Tin (Sn)
Electron affinity: 107 kJ/mol

Krypton (Kr)
Electron affinity: no stable anion

Sodium (Na)
Electron affinity: 53 kJ/mol

Osmium (Os)
Electron affinity: 104 kJ/mol